{"compound": "barium strontium arsenide BaSr₂As₂", "space_group": "No. 164", "method": "N12", "remark": "doubtful", "harmonic average of the effective mass of holes over crystal directions [m0]": 1.239}
{"compound": "magnesium lead tin sulfide MgPb₂SnS₄", "space_group": "No. 12", "method": "PBEsol", "remark": "doubtful: the gap is so narrow that the bands may be inverted", "harmonic average of the effective mass of holes over crystal directions [m0]": 0.257}
{"compound": "CIN", "space_group": "No. 160", "system": "1 GPa", "method": "LDA", "harmonic average of the effective mass of holes over crystal directions [m0]": 1.866}
{"compound": "Al₂GaP₂N", "space_group": "No. 44", "method": "PBEsol", "harmonic average of the effective mass of holes over crystal directions [m0]": 0.314, "polycrystalline shear modulus in the Voigt-Reuss-Hill approximation [GPa]": 55.60, "VRH-averaged elastic modulus E [GPa]": 142.3, "polycrystalline Poisson's ratio ν (Hill average)": 0.280, "Vickers hardness predicted by an empirical model [GPa]": 8.395}
{"compound": "Y3ScO6", "space_group": "R3", "system": "+1.6% uniaxial strain along [0001]", "method": "r2SCAN+D3(BJ)-ATM", "remark": "doubtful", "harmonic average of the effective mass of holes over crystal directions [m0]": 2.662}
{"compound": "Mg-Sc-Ir-Sn compound MgScIrSn", "space_group": "No. 216", "method": "PBEsol", "harmonic average of the effective mass of holes over crystal directions [m0]": 0.446, "polycrystalline shear modulus in the Voigt-Reuss-Hill approximation [GPa]": 38.96, "VRH-averaged elastic modulus E [GPa]": 106.2, "C11 [GPa]": 140.3, "C12 [GPa]": 122.7}
{"compound": "ordered PbCd₂S₀.₅Se₂.₅", "space_group": "No. 156", "method": "r2SCAN", "harmonic average of the effective mass of holes over crystal directions [m0]": 1.337}
{"compound": "RuAsSe", "space_group": "No. 4", "method": "r2SCAN-L", "harmonic average of the effective mass of holes over crystal directions [m0]": 0.946}
{"compound": "Ba₂CN₂O", "space_group": "No. 166", "method": "MS1", "harmonic average of the effective mass of holes over crystal directions [m0]": 1.166}
{"compound": "Zn2SeS", "space_group": "Pmc21", "method": "r2SCAN", "harmonic average of the effective mass of holes over crystal directions [m0]": 0.424, "median optical transition energy E_med [eV]": 6.377}
{"compound": "barium lead vanadium oxide BaPb₂V₆O₁₈", "space_group": "No. 5", "method": "vdW-DF2", "harmonic average of the effective mass of holes over crystal directions [m0]": 3.951}
{"compound": "lead cadmium selenide PbCd₂Se₃", "space_group": "No. 44", "method": "LDA", "remark": "doubtful", "harmonic average of the effective mass of holes over crystal directions [m0]": 0.890}
{"compound": "MgSrSCl₂", "space_group": "No. 10", "method": "r2SCAN+rVV10", "remark": "doubtful", "harmonic average of the effective mass of holes over crystal directions [m0]": 1.042}
{"compound": "cesium barium cadmium telluride Cs₂BaCd₂Te₄", "space_group": "No. 12", "method": "PBEsol", "remark": "doubtful", "harmonic average of the effective mass of holes over crystal directions [m0]": 0.660}
{"compound": "cesium copper hafnium telluride Cs₂Cu₂HfTe₄", "space_group": "No. 21", "method": "TASK", "harmonic average of the effective mass of holes over crystal directions [m0]": 1.222}
{"compound": "YBiO2S", "space_group": "P3m1", "method": "PBEsol", "harmonic average of the effective mass of holes over crystal directions [m0]": 0.639, "polycrystalline shear modulus in the Voigt-Reuss-Hill approximation [GPa]": 53.85, "VRH-averaged elastic modulus E [GPa]": 140.1, "C11 [GPa]": 176.7, "C12 [GPa]": 87.62}
{"compound": "Cd2HgZnSe4", "space_group": "Pmm2", "method": "PBEsol+D3(BJ)", "harmonic average of the effective mass of holes over crystal directions [m0]": 0.107}
{"compound": "AlAgSiTe₄", "space_group": "No. 82", "system": "under uniaxial strain of +1.6% in the [001] direction", "method": "LDA", "harmonic average of the effective mass of holes over crystal directions [m0]": 0.285}
{"compound": "Pb3Y2MoO9", "space_group": "P-3m1", "method": "r2SCAN", "harmonic average of the effective mass of holes over crystal directions [m0]": 1.829}
{"compound": "CdZnTe2", "space_group": "P-4m2", "system": "+1% uniaxial strain along [110]", "method": "r2SCAN", "harmonic average of the effective mass of holes over crystal directions [m0]": 0.232, "median optical transition energy E_med [eV]": 4.642, "elastic strain energy [meV/atom]": 0.282, "applied uniaxial stress (σ > 0 for tension) [GPa]": 0.308}
{"compound": "CTe₂", "space_group": "No. 60", "system": "biaxially strained by +0.8% in the (001) plane", "method": "LDA", "remark": "doubtful", "harmonic average of the effective mass of holes over crystal directions [m0]": 0.505}
{"compound": "BaSeI", "space_group": "No. 71", "method": "TASK", "remark": "doubtful", "harmonic average of the effective mass of holes over crystal directions [m0]": 4.220}
{"compound": "tungsten sulfide WS₂", "space_group": "No. 187", "system": "3 GPa", "method": "LDA", "harmonic average of the effective mass of holes over crystal directions [m0]": 0.834, "expt.": "WS2 (single layer, P63/mmc): hole mass 0.4 m_e (monolayer, film, 110 K, ARPES)"}
{"compound": "LuGeTe3", "space_group": "P-31m", "method": "rVV10", "harmonic average of the effective mass of holes over crystal directions [m0]": 0.275}